r²SCAN+U ΔSCF, scaled to measurement predicts that BaYHO2 in No. 74 has an estimated energy of Ce³⁺'s lowest 4f-5d absorption of 2.03 eV.
r²SCAN+U ΔSCF, scaled to measurement gives Li2BaSrH6 in Fm-3m an estimated energy of Ce³⁺'s lowest 4f-5d absorption of 3.06 eV.
PBEsol ΔSCF, scaled to measurement gives BaSr2AlO4F in No. 140 an estimated energy of Ce³⁺'s lowest 4f-5d absorption of 3.38 eV.